Formula  Symmetry  System  experiment  Theory  Remark  Result
Cl3 F1 Rb1 Sb1  P1, triclinic  -  -  PBEsol  -  bulk modulus 11 GPa
Ba1 Ir1 O3  R-3m, rhombohedral  -  Ba1 Ir1 O3 (9-layer polytype, C2/m): saturation moment per atom = 0.006 μB (5 K, magnetisation)  r²SCAN  -  net spin moment 0.00 μ_B/atom
Cr1 Cs2 Pu2 Se6  C2/m, monoclinic  -  -  r²SCAN+rVV10  -  spontaneous magnetization 0.39 T; spin polarization at the Fermi level 100 %
Al2 Ga3 Sc1  Cmmm, orthorhombic  -  -  r²SCAN  -  colour parameter L* 88; CIELAB red-green coordinate a* -1; CIE b* 1; CIELAB chroma 1
C2 Co1 Y1  Cc, monoclinic  -  -  r²SCAN  metallic, and in good metals electrons carry most of the heat  bulk/shear modulus ratio 1.90; compressional wave velocity 7.22 km/s; sound velocity vT (shear mode) 4.02 km/s; average sound velocity 4.47 km/s; Debye characteristic temperature 582 K; minimal lattice thermal conductivity (k_min) 1.6 W/m-K
Ba2 Ca1 O6 Pt1  Fm-3m, cubic  -  -  r²SCAN  -  Curie transition temperature 232 K; mean-field critical temperature 301 K; paramagnetic Curie–Weiss temperature 301 K; bandwidth of spin-wave excitations 113 meV
As1 In3 S2 Se4  Cm, monoclinic  -  -  r²SCAN+D3(BJ)  -  ΔHf -0.58 eV per atom
GeSn2  P3m1  -  -  SCAN+rVV10  doubtful: it includes the strain energy of another functional's geometry  ΔHf 0.08 eV per atom
Ca1 O2 S1 Sn1  P4mm, tetragonal  at T = 300 K  -  r²SCAN  -  single-grain lattice thermal conductivity κl (a axis, 100 nm grain) 10 W/m-K; b-axis lattice thermal conductivity of a single 100 nm grain 10 W/m-K; intragranular κ_lat along the c axis (grain size 100 nm) 4.2 W/m-K
MgMnSi  P4/nmm  -  -  rVV10  -  calculated energy gap 0.00 eV
SrHgS2O8  R-3  -  -  r²SCAN+rVV10  doubtful: it includes the strain energy of another functional's geometry  ΔHf -1.86 eV per atom
As2 Be3 H3 Sb1 Sr3  R3, rhombohedral  -  -  r²SCAN+D3(BJ)-ATM  doubtful: it includes the strain energy of another functional's geometry  ΔHf -0.83 eV per atom
TiPtCuGa  F-43m  -  -  r²SCAN  -  4s orbital population per Ga atom (occupied states) 1.2; Ga 4s-band center vs. EF (occupied states) -7.63 eV; 4p orbital population per Ga atom (occupied states) 2.8; Ga 4p-band center vs. EF (occupied states) -3.86 eV
Pd4CuIn  C2/m  -  -  r²SCAN  -  electric field gradient Vzz at Cu 2.39 ×10²¹ V/m²; Cu-site field-gradient asymmetry parameter 0.59; unsigned quadrupole coupling constant (QCC) of Cu 12.7 MHz; max. NQR freq. (Cu) 6.71 MHz; electric field gradient Vzz at In 4.08 ×10²¹ V/m²; In-site field-gradient asymmetry parameter 0.94
ZrSeS2  P21/m  -  -  r²SCAN+rVV10  -  average on-site force constant of Zr 229 N/m; average on-site force constant of Se 139 N/m; average on-site force constant of S 152 N/m
Li3 Mg2 O6 U1  C2/m, monoclinic  -  -  r²SCAN+U  -  E_hull 49 meV/atom; ρ 5.41 g/cm³
Ce1 Co1 F6 Rb1  Imma, orthorhombic  -  -  r²SCAN+U  -  electric field gradient Vzz at Rb -3.91 ×10²¹ V/m²; Rb-site field-gradient asymmetry parameter 0.61; unsigned quadrupole coupling constant (QCC) of Rb 12.6 MHz; max. NQR freq. (Rb) 6.68 MHz; electric field gradient Vzz at Co -8.58 ×10²¹ V/m²; Co-site field-gradient asymmetry parameter 0.85
Ba1 Te3  P-421m, tetragonal  -  -  r²SCAN+rVV10  -  dω_max/dP -0.2 cm-1/GPa; Gruneisen parameter of the highest phonon mode 0.00; lowest mode Grüneisen parameter γi, excluding modes below 50 cm-1 -0.5; bulk modulus B 29 GPa
beta-Ga2O3  C2/m  Hf on Ga's site next to Li on Ga's site  -  HSE06  -  E(2+/+) - E_VBM 0.66 eV; E_CBM - E(2+/+) 3.52 eV; E(+/0) - E_VBM 0.85 eV; E_CBM - E(+/0) 3.33 eV; E(0/-) - E_VBM 1.15 eV; E_CBM - E(0/-) 3.03 eV
Al3 La2 Pt4 Sn1  P-4m2, tetragonal  -  -  r²SCAN  -  colour parameter L* 78; CIELAB red-green coordinate a* -1; CIE b* 7; CIELAB chroma 7
hexagonal InGaO3  P63/mmc  Na substituting for In, 1 in 6  undoped InGaO3 (β-Ga2O3 type, C2/m): band gap = 3.3 eV (approximate)  vdW-DF-cx  -  calculated largest Eg near the Fermi energy 1.626 eV; calculated energy of the lowest unoccupied state relative to the highest occupied state 0.000 eV
F4 Pd1 Rb2  P4/mmm, tetragonal  -  -  r²SCAN  -  average partial charge on rubidium by Bader partitioning 0.91 e; average partial charge on palladium by Bader partitioning 1.02 e; average partial charge on fluorine by Bader partitioning -0.71 e
Br2 Pt1 Se1  P-1, triclinic  -  -  r²SCAN+rVV10  -  E_hull 59 meV/atom; atomization energy per atom 3.25 eV per atom; ρ 7.04 g/cm³; formation energy per atom including spin-orbit coupling -0.286 eV per atom
C9H9BN6O3  P63/m, hexagonal  -  -  r²SCAN + SOC  -  spin-orbit-induced spin splitting in the valence band 0.00 meV; valence-band linear Rashba/Dresselhaus spin-splitting coefficient 0.00 eV Å; conduction band spin-splitting energy 0.00 meV; spin-splitting coefficient αCB 0.00 eV Å
Ca1 N6 Ti4  Cmcm, orthorhombic  (130) surface  -  r²SCAN  -  VBM depth below vacuum 4.27 eV
Cs1 O1 P1 S2  Immm, orthorhombic  -  -  r²SCAN + SOC  -  spin-orbit-induced spin splitting in the valence band 0.00 meV; valence-band linear Rashba/Dresselhaus spin-splitting coefficient 0.00 eV Å; conduction band spin-splitting energy 0.00 meV; spin-splitting coefficient αCB 0.00 eV Å
olivine-type LiLuSiO4  -  -  -  HSE06  -  calculated energy gap 6.61 eV
Al1 Au5 Mg2  Pbam, orthorhombic  -  -  r²SCAN  -  nearest-neighbour bond length d(Au–Al) 2.65 angstrom; nearest-neighbour bond length d(Mg–Au) 2.81 angstrom
Ca2 O6 Sr1 W1  R3, rhombohedral  -  -  HSE06  -  electronic part of the relative permittivity (εel) 3.58; n 1.89; birefringence δ 0.029; reflectance R (hν < Eg) 0.095; electronic polarisability 15.7 Å³ per formula unit
Cmcm CaAg(001) on P63/m Si3N4(10-10)  -  -  -  r²SCAN+rVV10  -  shortest nearest-neighbor distance across the interface 2.34 angstrom; interface dipole barrier -2.25 eV
Ba2Sr5Bi3P2  I4/mmm  -  -  r²SCAN+rVV10  -  colour parameter L* 65; CIELAB red-green coordinate a* -3; CIE b* -4; CIELAB chroma 5
Ba2 O7 Si2 Zn1  C2/c, monoclinic  electron transport  -  r²SCAN + SOC  -  maximum PF/τ at 300 K 2.7 ×10¹⁰ W/(m K² s); maximum PF/τ at 600 K 7.5 ×10¹⁰ W/(m K² s); maximum PF/τ at 900 K 13 ×10¹⁰ W/(m K² s)